Simulation summary

According to r²SCAN with HSE06 band edges, a Sn-for-In substitution (Sn_In) in InTa(PO4)2(SO4) (Cc) has an E_ZPL (hole capture, initial charge 0) of 3.59 eV, a Franck–Condon shift for hole capture at charge 0 of 1.06 eV, a mean phonon energy E_ph for capture of a hole by the 0 charge state of 111 meV, a S (Huang–Rhys, lower bound) for h⁺ capture at q = 0 of 9.6, a classical hole capture barrier (q = 0) of 1.50 eV and an emission maximum assuming radiative hole capture by a center of charge 0 of 2.52 eV.
According to r²SCAN+rVV10 with HSE06 band edges, R-3m SrZrN2(10-14) on Fm-3m GeTe(110) has a valence-band edge of SrZrN2 above that of GeTe of -1.26 eV and a conduction-band edge of SrZrN2 above that of GeTe of -0.398 eV.
According to r2SCAN meta-GGA, La8Co3 (R-3) has an incompressibility of 26 GPa.
At the r²SCAN+rVV10 level, Ti3AuSb5 (P4/mbm) shows an atomic volume of 21.1 Å^3/atom.
According to r²SCAN with HSE06 band edges, a N-for-O substitution (N_O) in scheelite-type YTaO4 (remark: further charges may be stable) has a zero-phonon line energy E_ZPL for capture of an electron by the defect with charge 0 of 4.14 eV, a Franck–Condon shift for electron capture at charge 0 of 1.34 eV, a mean phonon energy of the q → q − 1 electron-capture transition with q = 0 of 51 meV, a lower limit on the Huang–Rhys factor for electron capture by a center of charge 0 of 26.3, a classical barrier for electron capture by multiphonon emission at a center of charge 0 of 1.45 eV and a luminescence peak if a centre of charge 0 captures an electron radiatively of 2.79 eV.
According to r2SCAN meta-GGA, a (001)-oriented surface of Ge-III (terminated by half a plane of Ge over Ge, Ge, Ge and Ge, from the bulk band edges) has a surface EA of 4.26 eV. Measurements on Ge (diamond structure, Fd-3m) find a surface electron affinity of 4 eV (298 K).
According to r²SCAN+rVV10, K3BrCl2 (P-3m1) has an average partial charge on potassium by Bader partitioning of 0.84 e, an average partial charge on bromine by Bader partitioning of -0.83 e and an average partial charge on chlorine by Bader partitioning of -0.85 e.
At the r2SCAN meta-GGA level, LaCu2 (I41/amd) shows a magnitude of C_Q(Cu) of 28.5 MHz and a maximum copper nuclear quadrupole resonance (NQR) frequency of 15.8 MHz.
At the PET-OMat-S (machine-learned potential) level, Cu substituting for Co (next to 4 Co and 8 Pt) in FeCo3Pt4 (I4/mmm) (1 in 12) shows an energy of substitution of 0.04 eV.
According to r2SCAN meta-GGA, Eu3In2O7 (Cmc21) has a magnetisation μ_0M of 1.29 T and a DOS spin polarization at E_F of 100 %.
According to r²SCAN+rVV10, InSbSe3 (Cmc21) has a computed lowest direct bandgap of 1.30 eV. Experiment gives InSbSe3 (Pnma) a band gap of 0.92 eV (optical measurement).
According to r2SCAN meta-GGA, ZrIn6 (Fm-3m) has a G-modulus of 24.3 GPa, a Young's modulus (Y) of 64.5 GPa, a negative ratio of transverse to axial strain of 0.33, a density ρ of 7.40 g/cm3, a bulk modulus B of 61.8 GPa and an elastic anisotropy (universal index) of 0.02.
At the r²SCAN+rVV10 level, SrSn2Se4 (Pnma) shows an energy above the ground-state hull of 66 meV per atom, a crystal binding energy relative to isolated atoms of 3.75 eV per atom, a density ρ of 4.65 g/cm3 and an energy of formation including the spin-orbit interaction of -0.938 eV per atom. In the lab, SrSn2Se4 (orthorhombic) shows a density of 5.245 g/cm³ (calculated from X-ray cell).
At the r²SCAN+rVV10 level, InSb-I shows a net magnetization of 0.00 Bohr magnetons per atom.
According to PBEsol+U+SOC, BaFeCoP2 (I-4m2) has a DOS near E_F (about ±0.2 eV) of 0.450 states/eV per atom.
According to r2SCAN meta-GGA, SnC7 (P-43m) has an atomic volume of 8.1 Å^3/atom.
According to r2SCAN meta-GGA, La12Rh6Bi (Im-3) has a La–Rh nearest-neighbor distance of 2.67 Å and a La–Bi nearest-neighbor distance of 3.79 Å.
At the r²SCAN+rVV10 level, PaI2Br (Imm2) shows a formation energy from the elements of -1.25 eV per atom.
According to r²SCAN+rVV10, Zr(0001)/KErTe2(0001) has a shortest interatomic distance across the interface of 3.66 Å and an interface dipole potential of 2.37 eV.
According to r2SCAN meta-GGA, Ni5In3 (Cmmm) has a Ni–In nearest-neighbor distance of 2.56 Å and a nearest-neighbour spacing d(Ni–Ni) of 2.65 Å.
At the r²SCAN+rVV10 level, a (110)-oriented surface of Sc4AgZn (P4/mmm) (4.6 Å thick layer) shows a γ_surf of 1.28 J m⁻².
At the r2SCAN meta-GGA level, Ca2MgAsN (P4/mmm) (remark: has imaginary modes; may be too low, without LO-TO splitting) shows a frequency of the highest phonon mode of 550 cm-1.
At the HSE06 hybrid DFT level, a (130)-oriented surface of CaFeOSe (Cmc21) (terminated by O over Fe, from the bulk band edges) shows a surface ionisation energy of 5.24 eV.
At the r2SCAN meta-GGA level, Ca2PdAg (Fm-3m) shows a spectral position of the reflectivity minimum of 460 nm and a reflectivity at the bottom of the spectral dip of 44 %.
According to r2SCAN meta-GGA, LaAg2InF8 (P2/m) has a DOS effective mass m_d* of the conduction band of 0.54 mₑ, a 300 K effective density of conduction-band states N_C of 1e+19 cm^-3, an E_CB2 − E_CB1 of 2.33 eV, a valence-band hole effective mass of 12 mₑ, a hole density-of-states effective mass of 16 mₑ and a N_V (300 K) of 1.6e+21 cm^-3.
At the r²SCAN with HSE06 band edges level, a Mn-for-Zr substitution (Mn_Zr) in ordered Zr0.75Ti0.25O2 (I-42m) (Wyckoff 4d, x = 0, y = 0.5, z = 0.25) shows a (0/1−) defect level above the top of the valence band of 2.40 eV, a (0/1−) defect level below the bottom of the conduction band of 2.73 eV, a (1−/2−) defect level above the top of the valence band of 2.87 eV and a (1−/2−) defect level below the bottom of the conduction band of 2.26 eV.
At the r2SCAN meta-GGA level, NiSeS (P213) shows a band gap pressure coefficient of -25.7 meV/GPa, a computed V(dE_g/dV) of 2.16 eV, a computed dE_g^dir/d ln V of 1.69 eV, a fractional change in magnetic moment per fractional change in volume of 0.62 and a bulk modulus B of 84.2 GPa.
According to r²SCAN+rVV10, FrK3Te2 (Pmc21) has a number of 3p electrons per potassium atom in filled states of 6.0, an occupied K 3p band centre relative to the VBM of -13.73 eV, a number of 5s electrons per tellurium atom in filled states of 1.8, an occupied Te 5s band centre relative to the VBM of -8.95 eV, a number of 5p electrons per tellurium atom in filled states of 5.3 and an occupied Te 5p band centre relative to the VBM of -0.40 eV.
At the TM level, a (001)-oriented surface of Hf4TiN4 (I4/m) (9.0 Å thick layer) shows a DOS near E_F (about ±0.2 eV) of 0.427 states/eV per atom.
At the DFT (PBEsol) level, Ni3Au2AgPb2 (Amm2) (remark: doubtful: the average over energy may be far from the value at the Fermi level itself, and can even change the other way) shows a DOS near E_F (about ±0.2 eV) of 0.644 states/eV per atom.
According to r²SCAN+DMFT at 600 K with a fixed double counting, paramagnetic, Ti3Mn4AlH (Pmmm) (double counting: fixed, bands: r2scan, kelvin: 600) has a DMFT spectral gap in the paramagnetic state of 0.0 eV, a largest PM-state long-lived site magnetic moment along one axis calculated with DMFT of 0.67 μB and a largest DMFT instantaneous on-site magnetic moment (z component) of 1.99 μB.
According to r2SCAN meta-GGA, TaN (P-62m) has an atomic volume of 11.4 Å^3/atom. Measurements on it find a volume of 11.34 Å³/atom (diffraction).